compound & symmetry & case & experiment & method & remark & result \\
\hline
LiTl2NbS4 & Fddd & - & - & r2SCAN+rVV10 & - & hull distance 47 meV atom⁻¹; E$_{coh}$ per atom 4.10 eV per atom; calculated density 4.99 g/cc; formation energy E$_{f}$ calculated with spin–orbit coupling (SOC) -0.879 eV per atom \\
In$_{2}$MgSr & Fm$\bar{3}$m, No. 225 & - & - & DFT-LDA & - & longitudinal wave speed c$_{L}$ in a polycrystal 3.316 km s⁻¹; transverse elastic wave velocity in the polycrystal 1.639 km s⁻¹; Θ$_{D}$ (elastic) 185.9 K \\
Sr$_{4}$Sb$_{2}$Se(021) slab & Cc, No. 9 & - & - & r2SCAN+rVV10 & - & E$_{surf}$ 0.66 J m⁻² \\
Zr$_{2}$TeS$_{3}$ & C2/m, No. 12 & - & - & r2SCAN with spin–orbit coupling & The undoped crystal's own electrons and holes change the coefficient by 10 μV/K or more up to 10¹⁹ per cm³ at 300 K, up to 10²⁰ at 600 K and up to 10²⁰ at 900 K, and the second set's often at heavier doping and lower temperature too. Those values hang on the gap, and on giving electrons and holes the same relaxation time. r2SCAN usually makes a gap too narrow. HSE06 gives these bands a gap of 0.39 eV & S (undoped, highest-σ direction, 300 K) 231 μV K⁻¹; S (undoped, highest-σ direction, 600 K) 148 μV K⁻¹; S (undoped, highest-σ direction, 900 K) 109 μV K⁻¹; zero-doping Seebeck coefficient at 600 K in the second most conductive principal direction -21 μV K⁻¹; zero-doping Seebeck coefficient at 900 K in the second most conductive principal direction -40 μV K⁻¹ \\
PbSrGeO$_{4}$ & P2$_{1}$2$_{1}$2$_{1}$, No. 19 & - & - & r2SCAN meta-GGA & - & strongest infrared line wavenumber 706 cm-1; absolute infrared intensity of the most intense band 460 km/mol; ΣI_IR 4649 km/mol; maximum polar LO phonon wavenumber 799 cm-1 \\
Cd$_{2}$Ho(0001) slab & P6/mmm, No. 191 & outermost layer Ho, subsurface 2 Cd and, on the other side, outermost layer 2 Cd, subsurface Ho & - & r2SCAN meta-GGA & - & surface energy γ̄ (mean of top and bottom surfaces) 1.09 J m⁻²; half the trace of the mean surface stress tensor (tensile positive) 0.4 N/m \\
calcite-type nickel carbonate & - & - & - & r2SCAN0 & - & calculated electronic band gap 7.17 eV \\
Rh$_{3}$NiSr$_{2}$As$_{4}$ & P$\bar{4}$m2, No. 115 & - & - & r2SCAN meta-GGA & - & R at λ = 450 nm 39 %; R at λ = 550 nm 47 %; R at λ = 633 nm 52 %; R at λ = 650 nm 53 % \\
chalcopyrite CuBS$_{2}$ & - & hole-type charge carriers & - & HSE06 with spin–orbit coupling & - & (S²σ/τ)_max at T = 300 K 20 ×10¹⁰ W/(m K² s); (S²σ/τ)_max at T = 600 K 51 ×10¹⁰ W/(m K² s); (S²σ/τ)_max at T = 900 K 71 ×10¹⁰ W/(m K² s) \\
VWS₃Se & #156 & - & - & PBEsol+DMFT & - & largest long-lived d-shell local moment in the paramagnetic state 0.501 μ_B; largest instantaneous d-shell magnetic moment 1.817 μ_B; quasi-particle mass in units of the bare band mass 1.488 \\
CdNi$_{4}$Yb(111) slab & F$\bar{4}$3m, No. 216 & outermost layer Cd, subsurface Ni and, on the other side, outermost layer 3 Ni, subsurface Yb & - & r2SCAN meta-GGA & - & surface energy γ̄ (mean of top and bottom surfaces) 1.79 J m⁻²; half the trace of the mean surface stress tensor (tensile positive) 0.9 N/m \\
Cr2Te3 & P-31c & (10-11) surface, ending in half a plane of Cr over Te & - & r2SCAN meta-GGA & - & vacuum work function 5.01 eV \\
CaAg2RuF8 & P2/m & - & - & HSE06 hybrid DFT & - & optical permittivity ε$_{opt}$ 2.81; index of refraction (n) 1.68; birefringence 0.173; below-gap reflectance 0.064; electronic polarizability 15.6 Å³ per formula unit \\
Ga$_{4}$IrCo$_{3}$ & Im$\bar{3}$m, No. 229 & - & - & DFT (PBEsol) & - & calculated electronic band gap 0.00 eV \\
Ni$_{2}$Pt$_{2}$CoFe & P$\bar{6}$m2, No. 187 & at 4 GPa & - & r2SCAN meta-GGA & - & mean atomic volume 12.4 A^3/atom \\
Ta$_{12}$GaBi$_{3}$O$_{36}$ & Cm, No. 8 & - & - & r2SCANh & - & formation enthalpy -2.78 eV per atom \\
hcp Tc & P63/mmc & - & volume = 14.30 Å³/atom (diffraction) & MS2 & - & mean atomic volume 14.1 A^3/atom \\
Mn$_{11}$Cu$_{7}$O$_{24}$ & C2/m, No. 12 & - & - & r2SCAN+U & - & μ$_{0M}$ 0.96 T \\
NiInAtO6 & P42nm & - & - & r2SCAN+U & - & Ni spin moment magnitude (with SOC) 1.67 μ_B \\
In$_{3}$Pt$_{2}$ScY$_{2}$ & Amm2, No. 38 & - & - & r2SCAN meta-GGA & - & B$_{0}$ 92 GPa \\
Be$_{2}$GeSiP$_{4}$ & I$\bar{4}$, No. 82 & - & - & r2SCAN with spin–orbit coupling & - & intrinsic Seebeck coefficient at 600 K with DOS scattering -675 μV K⁻¹; intrinsic Seebeck coefficient at 900 K with DOS scattering -433 μV K⁻¹ \\
AgCuLa$_{2}$ & Amm2, No. 38 & - & - & r2SCAN meta-GGA & - & average La Bader charge 1.19 e; average Cu Bader charge -1.11 e; average Ag Bader charge -1.27 e \\
alpha-alumina & R$\bar{3}$c, No. 167 & complex of a C atom occupying an Al lattice site and a Ti atom occupying an Al lattice site & - & PBE0 & C_Al–Ti_Al(0) has rearranged away from the named sites; C_Al–Ti_Al(-1) has rearranged away from the named sites & ε(0/-1) − E$_{v}$ 5.47 eV \\
BeMgPH & P3m1, No. 156 & - & - & r2SCAN meta-GGA & - & mean atomic volume 12.1 A^3/atom \\
GeSi$_{2}$ & I$\bar{4}$m2, No. 119 & - & - & DFT (PBEsol) & - & minimum optical phonon frequency ω$_{min}$ at the Γ point (imaginary modes negative) 94.61 cm-1; average lattice thermal conductivity at 300 K 63.79 W m⁻¹ K⁻¹; phonon thermal conductivity perpendicular to the c-axis at 300 K 68.26 W m⁻¹ K⁻¹; direction-averaged lattice contribution to the thermal conductivity at 300 K with every element isotopically pure 71.77 W m⁻¹ K⁻¹ \\
perovskite-type Rh$_{3}$LuB & - & - & - & r2SCAN meta-GGA & - & total magnetic moment per atom 0.09 μB/atom \\
CsNp(AsO4)2 & P-3 & - & - & r2SCAN+U & - & mean atomic volume 19.0 A^3/atom \\
CdPbSe$_{2}$ & P6$_{3}$mc, No. 186 & - & - & r2SCAN meta-GGA & - & a 4.247 angstrom; lattice constant c 15.64 angstrom; calculated density 6.489 g/cc; ⟨d$_{NN}$⟩ 2.723 angstrom; minimum interatomic distance 2.666 angstrom \\
Be2Sn2As3P & C2 & - & - & r2SCAN meta-GGA & - & maximum phonon frequency 555 cm-1; highest Γ-point LO phonon wavenumber 555 cm-1; mean vibrational frequency 254 cm-1; Debye temperature θ$_{D}$ from the average phonon frequency 487 K; largest phonon DOS gap 121 cm-1; ZPVE 47.2 meV atom⁻¹ \\
perovskite strontium hafnium sulfide & - & - & - & r2SCAN meta-GGA & - & hole mass along the a-axis 0.36 m₀; hole effective mass along [010] 0.63 m₀; hole effective mass along the c axis 1.7 m₀ \\
AlPt$_{5}$Zr & P4/mmm, No. 123 & - & - & r2SCAN meta-GGA & - & Zr-4d N(E$_{F}$) per eV per Zr atom 0.19; Pt-5d N(E$_{F}$) per eV per Pt atom 0.23; Al-3p N(E$_{F}$) per eV per Al atom 0.12 \\
Ga$_{2}$Ag$_{2}$Ca & I4/mmm, No. 139 & - & - & r2SCAN meta-GGA & - & Re ε$_{r}$ at 633 nm wavelength -11; optical dielectric constant (imaginary part, 633 nm) 12 \\